First-principles data

[LDA] Bi2S3Sb2Te3 (space group R-3m): frequency of the lowest Γ-point optical mode (negative values denote imaginary frequencies) = 22.55 cm-1
[r2SCAN shifted to the HSE06 gap] BiO6Sr2Ta (space group C2/m): refractive index n (λ → ∞) = 2.17, optical permittivity ε_opt = 4.71, n(589 nm) = 2.25, optical anisotropy Δn in the long-wavelength limit = 0.036, optical anisotropy Δn (589 nm) = 0.035, Abbe number = 19
[r2SCAN and r2SCAN+rVV10] Ag2SeSiTe2 (space group Cmc2_1) (remark: signs depend on the cell's orientation): Pockels tensor component r51 = 6.76 pm/V, Pockels tensor component r13 = 6.31 pm/V, Pockels tensor component r23 = 5.64 pm/V, Pockels tensor component r42 = 4.78 pm/V, Pockels tensor component r33 = -4.49 pm/V
[r2SCAN] CoFeV2 (space group P4/mmm): reflectivity (450 nm) = 59 %, reflectivity (550 nm) = 55 %, reflectivity (633 nm) = 54 %, reflectivity (650 nm) = 54 %
[HSE06] hexagonal GaN, F interstitial defect adjacent to Si on the Ga site (F(i)–Si(Ga)) (remark: Si_Ga–F_i(+2) can rearrange into a lower defect; shallow levels aren't counted): highest stable charge state = 2 e
[r2SCAN] CaNiSi (space group C2/m): imaginary part of the interband dielectric function at 3 eV = 7.5, imaginary part of the interband dielectric function at 5 eV = 5.9
[r2SCAN] La2Fe2Ge2N (space group C2/m): average Bader charge of La = 1.55 e, average Bader charge of Fe = 0.37 e, average Bader charge of Ge = -1.13 e, average Bader charge of N = -1.59 e
[MACE-MPA-0 (machine-learned potential)] AsBa2Cs2P (space group P4mm) (remark: without LO-TO splitting): maximum zone-center phonon frequency (no LO-TO splitting) = 192 cm-1
[r2SCANh] orthorhombic CdP2: optical permittivity ε_opt = 8.19, lowest optical phonon frequency at Γ = 59 cm-1, maximum phonon frequency ω_max at Γ (with NAC) = 475 cm-1 [experiment: CdP2 (tetragonal): electronic permittivity 7.7 (single crystal, along c, 300 K, infrared reflectivity oscillator fit)]
[HSE06] Al3GaN2P2 (space group Cmm2): ΔHf = -0.67 eV per atom
[r2SCAN with HSE06 band edges] MoSi2 on Si(111): electron Schottky barrier = 0.567 eV, hole Schottky barrier = 0.552 eV [experiment: MoSi2 on Si: Schottky barrier for electrons 0.55 eV (n-type Si, tetragonal MoSi2 film), Schottky barrier for holes 0.55 eV (p-type Si)]
[r2SCAN] As4GeRh10 (space group R-3m): wavelength at the reflectance minimum = 420 nm, reflectance at the dip = 37 %
[r2SCAN] Co3Ga5 (space group P-4n2): spin polarization at EF = 5 %
[r2SCAN] (001) AlAu2Ga3 surface (space group P4/nmm): E_surf = 0.91 J/m^2
[r2SCAN with HSE06 band edges] ε-Ag2O11V4, H interstitial defect (H(i)): (1+/0) charge transition level above the VBM = 1.87 eV, (1+/0) charge transition level below the CBM = 0.03 eV
[PBEsol] GaInSb2 (space group Pmc2_1), Pb on the In site (Pb(In)), 1/8 substitution (remark: doubtful): substitution energy E_sub = 0.82 eV
[optB88-vdW] CHf2Sn (space group R-3m), vanadium on the Hf site, 1/14 substitution: density of states within about 0.4 eV of the Fermi energy = 0.498 states/eV per atom
[HSE06] GaInO4Zn (space group P2/m), Zn-on-Ga antisite defect adjacent to N on the O site (Zn(Ga)–N(O)), ordered mixed crystal (remark: the host may rearrange around N_O–Zn_Ga(+2)): (2+/1-) charge transition level above the VBM = 1.55 eV, (2+/1-) charge transition level below the CBM = 1.43 eV
[r2SCAN+rVV10] tetragonal digallium pentatelluride (101) covered by orthorhombic copper germanide (001): d_min (film–substrate) = 2.43 Å, interface dipole Δ = 0.01 eV
[r2SCAN] Zr2Bi (space group Cmcm): Re(ε) at 633 nm = 2.9, Im(ε) at 633 nm = 19
[r2SCAN+rVV10] amorphous Zr60Hf25Al15 oxide (remark: a learned potential made the glass): harmonic heat capacity at 500 K = 0.481 J g⁻¹ K⁻¹, harmonic heat capacity at 600 K = 0.498 J g⁻¹ K⁻¹
[r2SCAN] NaCl-type CdS: volume per atom = 20.3 Å³ per atom [experiment: CdS (F-43m): volume 24.81 Å³/atom (diffraction)]
[r2SCAN+rVV10] C4H7N3O (space group P2_1/c): average Bader charge of C = 0.75 e, average Bader charge of H = 0.17 e, average Bader charge of O = -1.21 e, average Bader charge of N = -0.98 e
[r2SCAN] NbS (space group P-6m2): volume per atom = 15.6 Å³ per atom [experiment: volume 15.55 Å³/atom (diffraction)]